First-principles data

We ran PBE0 on orthorhombic Pr-Ni compound PrNi (Cmcm, No. 63) and found that its ΔH$_f$ is -0.28 eV/atom. Experiment gives it a formation enthalpy of -56.19 kJ/mol (powder, high-temperature direct synthesis calorimetry).

We ran r2SCAN meta-GGA on WRh4Ir2 (C2/m) and found that its ΔH$_f$ is -0.17 eV/atom.

When monoclinic indium aluminum fluoride (InAlF$_4$) (Cc, No. 9) is calculated with r2SCAN meta-GGA, the ΔH$_f$ is -3.20 eV/atom.

When orthorhombic MgNiMnO(PO$_4$)$_2$ (Pnma, No. 62) is calculated with r²SCAN+U, the ΔH$_f$ is -2.29 eV/atom.

We ran r2SCAN meta-GGA on CoPdSn6 (R-3) and found that its ΔH$_f$ is 0.06 eV/atom.

When rhombohedral cadmium mercury zinc telluride (CdHg$_3$ZnTe$_5$) (R3m, No. 160) is calculated with r2SCAN meta-GGA, the ΔH$_f$ is -0.33 eV/atom.

We ran r2SCAN meta-GGA on Sc4AgIn (C2/m) and found that its ΔH$_f$ is -0.28 eV/atom.

When monoclinic NaAlSi$_2$N$_4$ (Pc, No. 7) is calculated with r²SCAN+rVV10, the ΔH$_f$ is -1.27 eV/atom.

When triclinic titanium vanadium oxide (TiVO$_4$) (P1, No. 1) is calculated with r²SCAN+U, the ΔH$_f$ is -2.85 eV/atom.

When tetragonal In$_2$BrCl (P4/mmm, No. 123) (m/n superlattice, m = 1, n = 1) is calculated with DFT-LDA, the ΔH$_f$ is -0.78 eV/atom.

We ran r²SCAN+rVV10 on triclinic C$_6$H$_6$KLiO$_7$ (P$\bar{1}$, No. 2) and found that its ΔH$_f$ is -1.03 eV/atom.

We ran r²SCAN+rVV10 on monoclinic thallium actinium manganese selenide (TlAcMnSe$_3$) (P2$_1$/m, No. 11) and found that its ΔH$_f$ is -1.35 eV/atom.

When monoclinic V-Pd-Pt compound VPdPt$_4$ (C2/m, No. 12) is calculated with HSE06 hybrid DFT, the ΔH$_f$ is -0.34 eV/atom.

We ran r2SCAN meta-GGA on tetragonal potassium zinc phosphide (KZnP) (P4/nmm, No. 129) and found that its ΔH$_f$ is -0.54 eV/atom.

When Ba2IrCu (R3m) is calculated with HSE06 hybrid DFT, the ΔH$_f$ is -0.15 eV/atom.

When rhombohedral rubidium actinium hafnium oxide (Rb$_3$Ac$_3$HfO$_8$) (R$\bar{3}$m, No. 166) is calculated with r2SCAN meta-GGA, the ΔH$_f$ is -2.94 eV/atom.

When orthorhombic thallium copper cadmium bromide (Tl$_2$CuCdBr$_5$) (Cmc2$_1$, No. 36) is calculated with r²SCAN+rVV10, the ΔH$_f$ is -0.85 eV/atom.

We ran r2SCAN meta-GGA on cubic Sr-Mg-Ni compound SrMgNi$_4$ (F$\bar{4}$3m, No. 216) and found that its ΔH$_f$ is 0.02 eV/atom.

When tetragonal lanthanum gold gallium germanide (La$_2$Au$_4$Ga$_3$Ge) (P$\bar{4}$m2, No. 115) is calculated with r2SCAN meta-GGA, the ΔH$_f$ is -0.72 eV/atom.

We ran r2SCAN meta-GGA on Pr3SmPd2Sn2O14 (C2/m) and found that its ΔH$_f$ is -2.39 eV/atom.

When hexagonal La-Co-In compound La$_3$CoIn (P6$_3$/mmc, No. 194) is calculated with r2SCAN meta-GGA, the ΔH$_f$ is -0.34 eV/atom.

We ran GGA-PBEsol on Cs2TaNbO6 (R3m) and found that its ΔH$_f$ is -2.49 eV/atom.

When monoclinic Ca$_6$PN$_2$ (C2/m, No. 12) is calculated with r2SCAN meta-GGA, the ΔH$_f$ is -0.90 eV/atom.

We ran BLYP on tetragonal barium scandium oxide (BaSc$_2$O$_2$) (I4/mmm, No. 139) and found that its ΔH$_f$ is -2.41 eV/atom.

When rhombohedral CuZrNS (R$\bar{3}$m, No. 166) is calculated with r2SCAN meta-GGA, the ΔH$_f$ is -1.28 eV/atom.

When cubic Laves phase SmRh$_2$ is calculated with GGA-PBEsol, the ΔH$_f$ is -0.68 eV/atom. Experiment gives it a formation enthalpy of -197 kJ/mol (by direct synthesis calorimetry).

When rhombohedral vanadium cobalt germanide (VCo$_4$Ge$_2$) (R$\bar{3}$m, No. 166) is calculated with r2SCAN meta-GGA, the ΔH$_f$ is -0.05 eV/atom.

When monoclinic SrPbGeS$_4$ (P2$_1$/m, No. 11) is calculated with r²SCAN+rVV10, the ΔH$_f$ is -1.10 eV/atom.

We ran r²SCAN+rVV10 on tetragonal Ti-W compound TiW$_2$ (I4/mmm, No. 139) and found that its ΔH$_f$ is -0.03 eV/atom.

When orthorhombic Ba-Zn-Al compound BaZn$_2$Al (Cmcm, No. 63) is calculated with r2SCAN meta-GGA, the ΔH$_f$ is -0.23 eV/atom.

We ran GGA-PBEsol on Fe2CoPd (P-6m2) and found that its ΔH$_f$ is 0.11 eV/atom.

When monoclinic hafnium nitride (Hf$_9$N$_{10}$) (C2/m, No. 12) is calculated with r2SCAN meta-GGA, the ΔH$_f$ is -1.89 eV/atom.